Computed values

r2SCAN gives Bi2 C1 N1 Sc4 (P-3m1) a volume of 18.3 Å³ per atom.
PBEsol predicts that Hf1 Ni2 Si2 (I4/mmm) has a volume of 13.2 Å³ per atom.
rigid-ion Morse (force field) gives Ba1 Ni1 O4 Sr2 (C2/c) a volume of 17.0 Å³ per atom.
r2SCAN gives Tl2AmP4O12 (I-4) a volume of 15.6 Å³ per atom.
PET-OMAD-S (machine-learned potential) gives In1 Ru4 Zr5 (P4/mmm) a volume of 17.9 Å³ per atom.
LDA predicts that CaTiF6 (calcium hexafluorotitanate) (Fm-3m) (+1% strain applied along the [110] axis) has a volume of 16.7 Å³ per atom. Measurements on unstrained CaTiF6 (R-3m) find a volume of 16.99 Å³/atom (diffraction).
r2SCAN predicts that In5 Li1 Se8 (R-3m) has a volume of 25.9 Å³ per atom.
r²SCAN+D4 predicts that HgSO4 (mercuric sulfate) (Pmn21) has a volume of 12.7 Å³ per atom. In experiments on it, the volume is 12.65 Å³/atom (diffraction).
r2SCAN predicts that FeIr6Zn (P4/mmm) has a volume of 13.9 Å³ per atom.
PBEsol predicts that Cu3 In1 (P63/mmc) has a volume of 13.7 Å³ per atom.
r2SCAN predicts that Ba1 Cu2 O2 (I41/amd) (+2% (001) biaxial strain) has a volume of 16.9 Å³ per atom. Experimentally, unstrained Ba1 Cu2 O2 (I41/amd) has a volume of 16.48 Å³/atom (diffraction).
optB86b-vdW gives Bi1 H1 Zr1 (P-6m2) a volume of 17.2 Å³ per atom.